Task: estimate the DFT (r2SCAN) result for tetragonal BaB$_2$C$_2$ in I4/mcm (calculated at 600 K).
Answer: median velocity of phonons carrying heat along the worst-conducting direction 2.5 km/s and median τ$_{ph}$ (heat carriers, lowest-κ direction) 17 ps

Task: estimate the DFT (r2SCAN) result for tetragonal Rb$_2$Na$_2$SeTe in P4mm.
Answer: E$_{form}$ -1.25 eV per atom

Task: estimate the r2SCAN+SOC result for triclinic C$_{18}$H$_{12}$BrN$_5$O in P$\bar{1}$.
Answer: r2SCAN band gap with spin-orbit coupling 3.35 eV

Q: What does DFT (r2SCAN) give for Zr4AsP3 in R-3m?
A: The imaginary part of the dielectric constant due to interband transitions at 0.5 eV is 55, the imaginary part of the dielectric constant due to interband transitions at 0.75 eV is 28, the imaginary part of the dielectric constant due to interband transitions at 1 eV is 41, the imaginary part of the dielectric constant due to interband transitions at 1.25 eV is 22, the imaginary part of the dielectric constant due to interband transitions at 1.5 eV is 14 and the imaginary part of the dielectric constant due to interband transitions at 2 eV is 10.

Q: What does r2SCAN with HSE06 band edges give for an O-on-F antisite defect in strontium vanadate fluorapatite (Sr$_5$V$_3$O$_{12}$F)?
A: The ZPL position for electron capture by a center of charge 0 is 2.87 eV, the Franck–Condon relaxation energy on electron trapping by the 0 charge state is 1.27 eV, the mean phonon energy E$_{ph}$ for capture of an electron by the 0 charge state is 35 meV, the lower bound on the HR factor for electron capture at charge 0 is 36.7 and the vertical emission energy for radiative electron capture by the 0 state is 1.59 eV.

Task: estimate the r2SCAN+rVV10 result for triclinic CuC$_2$S$_2$O$_6$F$_6$ (copper(II) triflate) in P$\bar{1}$.
Answer: mean Bader charge on copper atoms 1.38 e, mean Bader charge on carbon atoms 1.91 e, mean Bader charge on sulfur atoms 3.44 e, mean Bader charge on oxygen atoms -1.35 e and mean Bader charge on fluorine atoms -0.66 e

In experiments on Zr (α (hcp), P63/mmc), the mean surface energy is 1.9 J/m².
Task: estimate the DFT (r2SCAN) result for the (211) surface of β-Zr in Im-3m (remark: perhaps lowered by a distortion).
Answer: E$_{surf}$ 1.59 J/m^2

Task: estimate the hybrid DFT (HSE06) result for Mg4TeSe3 in Pm-3m (+1% biaxial strain in the (111) plane).
Answer: calculated minimum vertical band gap 1.887 eV, strain energy 1.748 meV/atom and mean in-plane stress (negative in compression) 1.258 GPa

Q: What does r2SCAN with HSE06 band edges give for a Li interstitial in monoclinic Li$_2$HfO$_3$ (lithium hafnate) in C2/c (remark: further charges may be stable)?
A: The (+/0) CTL above the VBM is 5.48 eV and the (+/0) CTL below the CBM is 0.54 eV.

Task: estimate the HISS result for monoclinic zirconium tantalum iridium silicide (ZrTaIr$_2$Si$_2$) in P2$_1$/m.
Answer: electronic density of states near the Fermi level (within about 0.4 eV) 0.348 states/eV per atom

Q: What does DFT (r2SCAN) give for Cs2Sb2B2O7 in P-3m1?
A: The valence-band separation E$_{v1}$ − E$_{v2}$ is 0.01 eV.

Q: What does DFT (r2SCAN) give for monoclinic potassium manganese chromium selenide (KMnCrSe$_3$) in P2$_1$/m?
A: The ΔE$_{hull}$ is 21 meV/atom, the cohesive energy of the solid is 3.60 eV per atom and the ρ is 4.30 g cm⁻³.

Task: estimate the DFT (r2SCAN) result for NaSbSe2 in R-3m (-1.5% biaxial strain in the (11-20) plane).
Answer: lowest zone-center optical phonon frequency (negative if imaginary) 43.88 cm⁻¹

Experiment gives Mn2Ga2S5 (P-3m1) a smallest direct gap of 1.92 eV (powder, diffuse reflectance) and a band gap of 1.58 eV (powder, diffuse reflectance).
Task: estimate the GW (G0W0 from r2SCAN) result for trigonal manganese gallium sulfide (Mn$_2$Ga$_2$S$_5$) in P$\bar{3}$m1.
Answer: calculated minimum direct energy gap 1.84 eV, calculated E$_g$ (with SOC) 1.59 eV, spectral weight of the quasiparticle peak at the VBM 0.74 and QP weight at the CBM 0.79

Task: estimate the r2SCAN with HSE06 band edges result for PtCoO$_2$ on a Si(111) substrate (remark: this method failed its lab check).
Answer: E$_c$ − E$_F$ at the interface 0.05 eV and E$_F$ − E$_v$ at the interface 1.07 eV

Q: What does DFT (r2SCAN) give for cubic In$_4$AsP$_3$ in P$\bar{4}$3m (remark: signs depend on the cell's orientation)?
A: The d$_{14}$ (SHG) is -96.0 pm/V.

Q: What does DFT (r2SCAN) give for diffusion of interstitial Ru in rhombohedral YOF (yttrium oxyfluoride) in R$\bar{3}$m (rhombohedral, q = +2) (remark: r2SCAN's barrier changed by +0.42 eV from the smaller supercell to the larger, so it may not be converged in the cell's size; In r2SCAN the search met a form with two or more host atoms on other elements' sites, 3.0 eV under the path's top; If the spin changes on the way, to 2 unpaired electrons, the barrier in r2SCAN could be as low as 4.18 eV; If the spin changes on the way, to 2 unpaired electrons, the barrier in HSE06 could be as low as 4.18 eV)?
A: The migration energy barrier E$_m$ parallel to the (0 0 1) plane is 4.84 eV and the activation barrier for 3D migration (upper bound) is 5.55 eV.

Q: What does DFT (r2SCAN) give for orthorhombic Ni$_3$VSe$_2$S$_2$ in Cmm2?
A: The principal component of the electric field gradient at the sulfur site is -5.29 ×10²¹ V/m², the η of the EFG at S is 0.02, the S quadrupolar coupling constant C$_Q$ (absolute value) is 8.87 MHz and the max. NQR freq. (S) is 4.44 MHz.

Q: What does hybrid DFT (HSE06) give for NiCo2AsO6 in R3?
A: The maximum magnitude of the atomic-sphere moment μ(Co) is 2.58 μB and the maximum magnitude of the atomic-sphere moment μ(Ni) is 1.70 μB.

Q: What does r2SCAN with HSE06 band edges give for a Sn interstitial in Ruddlesden-Popper strontium orthostannate in I4/mmm (remark: further charges may be stable)?
A: The number of unpaired electrons (q = +4) is 0.00, the number of unpaired electrons (q = +2) is 0.00, the number of unpaired electrons (q = +1) is 1 and the number of unpaired electrons (q = 0) is 0.00.

Q: What does DFT (r2SCAN) give for pyrite-type ruthenium ditelluride?
A: The principal component of the electric field gradient at the ruthenium site is -6.27 ×10²¹ V/m², the η of the EFG at Ru is 0.00, the Ru quadrupolar coupling constant C$_Q$ (absolute value) is 69.7 MHz, the max. NQR freq. (Ru) is 20.9 MHz, the principal component of the electric field gradient at the tellurium site is 34.9 ×10²¹ V/m² and the η of the EFG at Te is 0.00.

Task: estimate the r2SCAN+rVV10 with HSE06 band edges result for monolayer α-In2Se3 (tetrahedral In down) on Cr(100) (remark: the sheet didn't stay whole; this method failed a lab check: a barrier's change between two contacts, against spectra).
Answer: E$_c$ − E$_F$ at the interface 0.286 eV and E$_F$ − E$_v$ at the interface 1.251 eV

Task: estimate the r2SCAN+rVV10 result for tetragonal Ag$_2$MgGeSe$_4$ in I$\bar{4}$.
Answer: ΔE$_{hull}$ 29 meV/atom, cohesive energy of the solid 3.40 eV per atom and ρ 5.13 g cm⁻³

Q: What does r2SCAN+rVV10 give for hexagonal barium silver phosphide (BaAgP) in P6$_3$/mmc (calculated at 300 K)?
A: The lattice thermal conductivity (k$_L$) is 4.3 W m⁻¹ K⁻¹, the κ$_L$ (isotopically pure) is 4.3 W m⁻¹ K⁻¹, the lattice thermal conductivity including grain-boundary scattering (100 nm grains) is 3.1 W m⁻¹ K⁻¹, the phonon thermal diffusivity D$_{ph}$ is 2.8 mm²/s, the isochoric heat capacity Cv is 1.55 MJ/(m³ K) and the heat-capacity-weighted anharmonic phonon linewidth as a percentage of frequency is 1.3.

Task: estimate the r2SCAN+rVV10 result for hexagonal La$_3$HfBi$_5$ intermetallic in P6$_3$/mcm.
Answer: principal component of the electric field gradient at the lanthanum site 2.65 ×10²¹ V/m², η of the EFG at La 0.17, La quadrupolar coupling constant C$_Q$ (absolute value) 13.2 MHz, max. NQR freq. (La) 2.82 MHz, principal component of the electric field gradient at the hafnium site -15.9 ×10²¹ V/m² and η of the EFG at Hf 0.00

Task: estimate the hybrid DFT (HSE06) result for Mg incorporated on the Zr sublattice next to Si incorporated on the Zr sublattice in monoclinic zirconia (remark: the host may rearrange around Mg_Zr–Si_Zr(+1); a lower state of Mg_Zr–Si_Zr(+1) may be missing; shallow levels aren't counted).
Answer: maximum stable defect charge q 1 e

Q: What does DFT (r2SCAN) give for orthorhombic lead dysprosium copper selenide (PbDyCuSe$_3$) in Pnma?
A: The RMS atomic displacement (Pb, a axis, 298 K) is 0.196 angstrom, the u$_{rms}$(Pb) along b at 298 K is 0.179 angstrom, the rms displacement of Pb along c at 298 K is 0.151 angstrom, the RMS atomic displacement (Dy, a axis, 298 K) is 0.095 angstrom, the u$_{rms}$(Dy) along b at 298 K is 0.086 angstrom and the rms displacement of Dy along c at 298 K is 0.109 angstrom.

Q: What does hybrid DFT (HSE06) give for orthorhombic Cu$_2$Fe$_5$Pd intermetallic in Imm2 (remark: doubtful: it includes the strain energy of another functional's geometry)?
A: The E$_{form}$ is 0.12 eV per atom.

Task: estimate the r2SCAN with HSE06 band edges result for a H interstitial defect in rhombohedral lutetium tungsten oxide (Lu$_6$WO$_{12}$) in R$\bar{3}$.
Answer: zero-phonon line for hole capture in charge state 0 3.29 eV, E$_{rel}$ (h⁺ capture at q = 0) 0.89 eV, mean phonon energy of the q → q + 1 hole-capture transition with q = 0 74 meV, lower-bound Huang-Rhys factor for capture of a hole by the defect with charge 0 12.1, classical activation barrier to radiationless hole capture at a centre of charge 0 1.60 eV and emission maximum assuming radiative hole capture by a center of charge 0 2.39 eV

Task: estimate the HSE06 with spin-orbit coupling where it matters, over all directions result for In4Al2S9 in P63cm (carriers: electrons).
Answer: electron band mass 0.67 m₀

Task: estimate the DFT (r2SCAN) result for CaCu4Si2 in Cmmm.
Answer: product of resistivity and electron mean free path along the least favourable axis 11.2 ×10⁻¹⁶ Ω m²

Task: estimate the DFT (r2SCAN) result for trigonal K$_2$Pt(CN)$_6$ (potassium hexacyanoplatinate(IV)) in P$\bar{3}$1m.
Answer: electron band mass 9.70 m₀